DFT results

L12 Mn3Ir (Pm-3m) by r²SCAN => spin moment of Mn 3.74 μB [experimental value: ordered moment 2.6 μB (L12 (AuCu3 type), for Mn)]
PbCd2SeTe2 (Cm), (010) surface, 9.0 Å film by HSE06 => calculated smallest direct gap 2.122 eV
Cs2PaBr2Cl4 (C2/m) by r2SCAN+rVV10 shifted to the HSE06 gap => onset of direct absorption at 1 per μm 4.59 eV, calculated onset above band gap 1.25 eV, onset of direct absorption at 10 per μm 6.32 eV, direct absorption at 589 nm 0.00 per μm, efficiency of an ideal solar cell 0.5 μm thick by direct absorption 0.1 %
La2CuFeO6 (R-3) by r2SCAN+U => mean phonon frequency (La) 122 cm-1, mean phonon frequency (Cu) 260 cm-1, mean phonon frequency (Fe) 276 cm-1, mean phonon frequency (O) 372 cm-1
B19 AuCd by HSE06 => volume 19 Å³/atom [experimental value: volume 18.27 Å³/atom (diffraction)]
Y2GaSi (Pm) by PET-OMat-S (machine-learned potential) => volume 23 Å³/atom
Sm(CN2)Cl (P2_1/m) by r²SCAN (remark: 4f levels left out) => energy above hull 0.0 meV/atom, density 5.05 g/cm³
SrZnPF (P4/nmm), conduction-band electrons by HSE06 + SOC => highest power factor over relaxation time (with a coefficient of at least 100 microvolt per K, 900 K) 17 ×10¹⁰ W/(m K² s)